DFT results

Within PET-MAD-S 1.6+D3(BJ) (machine-learned potential), the sodium lithium antimonide Na2LiSb in P63/mmc is found to have a frequency of the lowest Γ-point optical mode (negative values denote imaginary frequencies) of 54.55 cm⁻¹. P-type transport in W3MoSe4S4 in P3m1 was studied in HSE06 with spin–orbit coupling, where its 300 K Seebeck coefficient when doped to 1e+18 carriers per cubic centimeter equals 405 μV K⁻¹, its 300 K Seebeck coefficient when doped to 1e+19 carriers per cubic centimeter equals 208 μV K⁻¹, its 300 K Seebeck coefficient when doped to 1e+20 carriers per cubic centimeter equals 53 μV K⁻¹ and its 300 K Seebeck coefficient when doped to 1e+21 carriers per cubic centimeter equals 29 μV K⁻¹. In experiments on BeGeN2 (Pmc21), the band gap is 4.9 eV (powder, diffuse reflectance). Within HSEsol, BeGeN2 in I-42d is found to have a theoretical minimum direct band gap of 4.416 eV. Within HSE06 with spin–orbit coupling, electrons as charge carriers in HfGeSe in P4/nmm is found to have a 900 K Seebeck coefficient when doped to 1e+18 carriers per cubic centimeter of 23 μV K⁻¹ and a 900 K Seebeck coefficient when doped to 1e+19 carriers per cubic centimeter of 21 μV K⁻¹. Within HSE06 with spin–orbit coupling, the yttrium bismuth sulfide YBiS3 in P21/m is found to have a ratio of electrical conductivity to relaxation time at 900 K without doping of 9.1e-05 ×10¹⁸ per Ω m s. Within HSE06, InAl4P3As2 in I-4m2 is found to have a theoretical E_gap of 1.88 eV. the titanium tungsten nitride Ti7WN8 in Fm-3m was studied in r2SCAN, where its V/N equals 9.5 Å^3/atom. Within r2SCAN, amorphous SiO2/predominantly crystalline HfO2 with an oxide layer of 50% aluminum and 50% indium (remark: a learned potential made the glass) is found to have a ΔV_T of 0.037 V, a Δt (thickness added to the stack) of 2.180 angstrom and a formation energy per cation from the crystalline oxide of 0.444 eV.